Crystal; Space group; System; Functional; Remark; Result; lab value
AgAuAl2O4; P-6m2; -; DFT (r2SCAN); -; frequency of the highest polar LO mode 818 1/cm; -
SrRuO3; Cm; (110) surface, ending in Sr over O and Sr; DFT (r2SCAN); -; E_vac − E_F 2.75 eV; SrRuO3 (perovskite, Pnma): work function 5.2 eV
La8NiAu2; C2/m, No. 12; -; DFT (r2SCAN); -; "La 5d PDOS per atom integrated over occupied states 2.3; mean energy of the filled lanthanum 5d states measured from the Fermi level -1.31 eV; La 4f PDOS per atom integrated over occupied states 0.1; mean energy of the filled lanthanum 4f states measured from the Fermi level -1.10 eV; Ni 3d PDOS per atom integrated over occupied states 8.8; mean energy of the filled nickel 3d states measured from the Fermi level -1.77 eV"; -
ScNaSnS4; Imma, No. 74; -; hybrid DFT (HSE06); -; calculated minimum direct band gap 1.483 eV; -
Co2BC; P-6m2, No. 187; -; SevenNet-l3i5 (machine-learned potential); -; wavenumber of the lowest-lying optical phonon at the Brillouin zone centre (negative if imaginary) 79.11 1/cm; -
CoPd; P3m1; -; DFT (r2SCAN); -; magnetization M 1.14 Bohr magnetons per atom; CoPd (phase not stated): saturation moment per atom 1.16 μB
Rb3BaCe2S6; C2/m; -; r2SCAN+rVV10; metallic, and in good metals electrons carry most of the heat; "ratio of bulk to shear moduli (K/G) 1.81; P-wave velocity V_P 4.16 km/s; speed of sound (transverse waves) 2.35 km/s; v_m 2.61 km/s; Debye temperature 249 K; minimum lattice thermal conductivity 0.51 W m-1 K-1"; -
Heusler Pd2HfAl; Fm-3m; -; DFT (r2SCAN); -; "compressional wave velocity v_p 4.32 km/s; shear wave velocity 1.45 km/s; Debye temperature 194 K"; Debye temperature 177 K (cubic Heusler, calorimetric, heat capacity)
ZnMn2Se4; Fd-3m; -; DFT (r2SCAN); -; "average Bader charge of Zn 0.82 e; average Bader charge of Mn 1.21 e; average Bader charge of Se -0.81 e"; -
InGaMgO4; R3m, No. 160; +0.8% biaxial strain in the (0001) plane; DFT (r2SCAN); -; effective mass of electrons 0.27 m0; -
Ca4ZnS5; R-3m, No. 166; on the lattice of Ca4ZnSe5; DFT (r2SCAN); -; harmonic mean of the directional hole effective masses 0.658 m0; -
CaMg2Ni9; R-3m, No. 166; -; DFT (r2SCAN); -; "μ_0M 0.29 T; spin polarization of the density of states at the Fermi level -50 %"; -
BaLaPt2; P4/mmm, No. 123; -; DFT (r2SCAN); -; resistivity × MFP, worst axis 23.0 ×10⁻¹⁶ Ω m²; -
ScNb2Rh9; P4/mmm; -; DFT (r2SCAN); -; "average Bader charge of Sc 1.60 e; average Bader charge of Nb 1.50 e; average Bader charge of Rh -0.51 e"; -
MgCdSeS; Pmm2; -2.25% biaxial strain in the (001) plane, other dimensions held; PET-OMAD-S (machine-learned potential); -; wavenumber of the lowest-lying optical phonon at the Brillouin zone centre (negative if imaginary) 29.50 1/cm; -
Ti3Se4(10-10) slab; P6_3/m, No. 176; -; DFT (PBEsol); -; surface energy σ 0.81 J m⁻²; -
Y6In5Ga; Cmmm, No. 65; -; DFT (r2SCAN); -; DOS(E_F) 0.48 per eV per atom; -
TlCuSn2S4; Cmcm, No. 63; -; DFT (r2SCAN); -; "average atomic basin volume of thallium from Bader analysis 29.5 Å3; average atomic basin volume of copper from Bader analysis 12.7 Å3; average atomic basin volume of tin from Bader analysis 18.6 Å3; average atomic basin volume of sulfur from Bader analysis 25.8 Å3"; -
V3O2F6; P-1, No. 2; -; r2SCAN with spin–orbit coupling; -; "magneto-crystalline anisotropy energy density K_MCA 0.065 MJ/m³; MCA energy 0.017 meV per magnetic atom; spin-only saturation magnetization μ₀M_s 0.46 T"; -
La2Rh2Ag; Immm, No. 71; -; DFT (r2SCAN); -; resistivity × MFP, worst axis 20.8 ×10⁻¹⁶ Ω m²; -
ilmenite-type CuVO3; R-3, No. 148; Zr incorporated on the Cu sublattice, 1 in 8; r2SCAN+D3(BJ)-ATM; -; "cell spin magnetic moment 3 Bohr magnetons; largest single-site spin moment (m_max) 0.770 Bohr magnetons"; -
MnFeGa2; P4/mmm, No. 123; -; PBEsol+DMFT at 600 K with a fixed double counting, paramagnetic; -; "paramagnetic DMFT band gap 0.0 eV; largest unscreened (instantaneous) local moment along one axis within DMFT 3.17 Bohr magnetons; DMFT local moment m_loc on long timescales 2.84 Bohr magnetons"; -
Na3Ag2AuF6; C2/m, No. 12; -; r2SCAN+D3(BJ)-ATM; without LO-TO splitting; highest Γ-point phonon frequency 520 1/cm; -
Ba3Ag3Cd8; Immm, No. 71; -; DFT (r2SCAN); -; average volume per atom 27.0 Å^3/atom; -
Cr5Al8; R3m, No. 160; -; hybrid DFT (HSE06); -; calculated band gap E_g 0.00 eV; -
Ta2NiRuSn2; I-42d, No. 122; free carriers (electrons); r2SCAN with spin–orbit coupling; The undoped crystal's own electrons and holes change the coefficient by 10 μV/K or more up to 10¹⁹ per cm³ at 600 K and up to 10¹⁹ at 900 K, and the second set's often at heavier doping and lower temperature too. Those values hang on the gap, and on giving electrons and holes the same relaxation time. HSE06 gives these bands a gap of 0.64 eV; "maximum PF/τ at room temperature 6.9 ×10¹⁰ W/(m K² s); maximum PF/τ at 600 K 19 ×10¹⁰ W/(m K² s); maximum PF/τ at 900 K 32 ×10¹⁰ W/(m K² s)"; -
Sr4LaZn5; P4/mmm, No. 123; -; DFT (r2SCAN); -; "La 5d PDOS per atom integrated over occupied states 2.9; mean energy of the filled lanthanum 5d states measured from the Fermi level -1.51 eV; La 4f PDOS per atom integrated over occupied states 0.2; mean energy of the filled lanthanum 4f states measured from the Fermi level -0.84 eV; Zn 3d PDOS per atom integrated over occupied states 10; mean energy of the filled zinc 3d states measured from the Fermi level -7.19 eV"; -
LaScZn2; P4/mmm, No. 123; -; DFT (PBEsol); -; "mean density of states in a window of roughly ±0.2 eV centred on E_F 1.029 states/eV per atom; average Fermi velocity 2.752 10⁵ m/s"; -
BaMnO3; P-6m2; -; r2SCAN+U; -; "distance to the convex hull 0.0 meV per atom; mass density 6.13 g/cc"; BaMnO3 (β, hexagonal, P63/mmc): density 6.11 g/cm³ (X-ray density)
Rb3KNp2Te6; C2/m, No. 12; -; r2SCAN+rVV10; -; "average atomic basin volume of rubidium from Bader analysis 30.8 Å3; average atomic basin volume of potassium from Bader analysis 21.8 Å3; average atomic basin volume of neptunium from Bader analysis 23.0 Å3; average atomic basin volume of tellurium from Bader analysis 52.4 Å3"; -
C4H6Cl2N2OV; P-1, No. 2; -; r2SCAN+rVV10; -; "V 3d PDOS per atom integrated over occupied states 3.2; centre of gravity of the occupied V 3d states with respect to the top of the valence band -3.12 eV; C 2p PDOS per atom integrated over occupied states 2.7; centre of gravity of the occupied C 2p states with respect to the top of the valence band -6.12 eV; O 2p PDOS per atom integrated over occupied states 4.5; centre of gravity of the occupied O 2p states with respect to the top of the valence band -3.70 eV"; -
Rb3NbBr6; P2_1/c, No. 14; -; r2SCAN+rVV10; -; enthalpy of formation -1.60 eV per atom; -